aluminium fluoride in Fd-3m by a fit to the RPA's screening (on r2SCAN's bands) => inverse range of the screening 1.43 Å⁻¹
NbZrTi₂N₄ in P4/mmm by PET-OMat-S (machine-learned potential) => bulk modulus 262 GPa
molybdenum oxytetrafluoride in P2₁ by r2SCAN+D4 => formation energy -2.6 eV/atom [measured: MoOF4 (P21/c): formation enthalpy = -1380 kJ/mol, or -2.384 eV/atom (298 K)]
CuI in Cmcm by PET-OMAD-S (machine-learned potential) => volume 23 Å³/atom [measured: CuI (F-43m): volume = 27.74 Å³/atom (diffraction)]
ScPtAl in Pnma by r2SCAN meta-GGA => density 8.46 g/cm³, energy above competing phases -94 meV/atom, cohesive energy 5.67 eV/atom, states at Fermi level 0.44 per eV per atom
Hf₃Ni₃Sb₄ in I-43d by r2SCAN meta-GGA => volume 18 Å³/atom
B1 hafnium nitride, [001] axis strained uniaxially by +2% by DFT (PBEsol) => density of states within about 0.2 eV of the Fermi level 0.307 states/eV per atom, mean Fermi velocity 10.72 10⁵ m/s, Drude plasma energy (mean over directions) 9.218 eV, Drude plasma energy (in the basal plane) 9.305 eV, Drude plasma energy (along c) 9.042 eV, resistivity times mean free path, ρλ (mean over directions) 6.555 10⁻¹⁶ Ω m² [measured: HfN (Fm-3m): plasma energy = 8.09 eV (film, 295 K, Drude-Lorentz fit to published optical spectra), plasma energy = 8.01 eV (film, 295 K, Drude-Lorentz fit to published optical spectra)]
AcAg in Pm-3m by r2SCAN meta-GGA => volume 31 Å³/atom
NbWAlC in P63mc by DFT (PBEsol) => bulk modulus 206 GPa
Li₂Ni₃O₆ in C2/m by r2SCAN meta-GGA => density 4.81 g/cm³, energy above competing phases 36 meV/atom, cohesive energy 4.49 eV/atom
AgHg₂AsCl₂ in I-42d by r2SCAN meta-GGA => density 6.20 g/cm³, energy above competing phases 47 meV/atom, cohesive energy 1.99 eV/atom
InBSb₂ in P-4m2, +3% biaxial strain parallel to (100), zero out-of-plane strain by DFT (PBEsol) => calculated band gap 0.0 eV
scheelite-type strontium tungstate, temperature: 300 by self-consistent phonons (a learned potential corrected by r2SCAN, on DFT's structure as the potential relaxed it when warm) => lowest static frequency in the superlattice at 300 K by SCPH in a potential corrected to r2SCAN 53 cm⁻¹, static frequency of the softest mode that doubles the cell at 300 K by SCPH in a potential corrected to r2SCAN 53 cm⁻¹, static frequency of the lowest optical mode at Γ at 300 K by SCPH in a potential corrected to r2SCAN 76 cm⁻¹, anharmonicity σ at 300 K by SCPH in a potential corrected to r2SCAN 0.19, volume at 300 K by SCPH in a potential corrected to r2SCAN 14.86 Å³ per atom, vibrational free energy at 300 K by SCPH in a potential corrected to r2SCAN 32.0 meV per atom
KMoO₃ in Pm-3m by HSE06 hybrid DFT => density 5.13 g/cm³
KCo₂TeO₆ in P6₃22 by r2SCAN+rVV10 => calculated least direct gap 1.57 eV
Sr₂NiSi in P6₃/mmc by r2SCAN meta-GGA => shear modulus 9 GPa, Young's modulus 24 GPa
CoNiSi₂ in P4/mmm by WC => density of states within about 0.2 eV of the Fermi level 0.527 states/eV per atom, mean Fermi velocity 4.145 10⁵ m/s
K₄Ta₄Si₃O₁₈ in P-43m by r2SCAN meta-GGA => volume 14 Å³/atom
PNbS₄ in I-4, (001) biaxial strain, ε = -1% by DFT (PBE) => energy relative to the unstrained cell 0.206 meV/atom, mean in-plane stress, positive in tension -0.112 GPa
hexagonal diamond silicon in P6₃/mmc by PET-OMat-S (machine-learned potential) => volume 20 Å³/atom [measured: Si (Fd-3m): volume = 20.02 Å³/atom (diffraction)]
NaZnAs in P4/nmm, (001) biaxial strain, ε = -1.5% by DFT (PBEsol) => energy relative to the unstrained cell 3.382 meV/atom, mean in-plane stress, positive in tension -1.670 GPa
CsCoFeO4 in P31c by r2SCAN+U => volume 18 Å³/atom
calcium hydride fluoride in Pnma by DD-r2SCANH => calculated band gap 7.4 eV
C3O3N3Cl3 in C2 by r2SCAN+D4 => density 1.97 g/cm³, energy above competing phases 314 meV/atom
full-Heusler Rh₂MnGe by DFT (PBEsol) => mean spin polarisation of a current that phonons alone scatter 47 %, largest spin polarisation along any direction of a current that phonons alone scatter 47 %, size of the mean spin polarisation of a current that phonons alone scatter 47 %, phonon-limited resistivity at 300 K along the best direction 23.58 μΩ cm
Fe₂Sc₃Al₃O₁₂ in Ia-3d by r2SCAN+U => calculated band gap 3.1 eV
HfBeB in P-6m2 by PBEsol with the coupling to phonons => Sommerfeld coefficient γ 3.11 mJ/(mol K²)
Fe3NiN in Pm-3m, double counting: fixed, kelvin: 600 by PBEsol+DMFT at 600 K with a fixed double counting, paramagnetic => paramagnet's gap by DMFT 0.0 eV, mass enhancement by DMFT 3.6, electronic heat capacity coefficient γ by DMFT, per formula unit 102.6 mJ/(mol K²), paramagnet's largest lasting local moment along one axis by DMFT 1.7 μB, largest instantaneous local moment along one axis by DMFT 2.31 μB
gadolinium nitride in Fm-3m by DFT-LDA => largest spin moment on one atom 6.952 μB [measured: GdN (Fm-3m): ordered moment = 7 μB (film, 79.4 nm, for Gd, SQUID saturation magnetisation)]
NiCuRu in P3m1 by r2SCAN meta-GGA => lowest optical phonon at the zone centre (negative if imaginary) 111.2 cm⁻¹
Pb₂DyTaO₆ in Pnma by r2SCAN, an upper bound => depth of the polar well 0.0 meV per atom, barrier to reversing the polarisation 0.0 meV per atom
LiBePO4 in I-4 by G0W0 with the Bethe-Salpeter equation (from r2SCAN) => energy of the lowest direct exciton by G0W0 and the Bethe-Salpeter equation 9.59 eV, calculated binding energy of the exciton that the optical gap counts 1.30 eV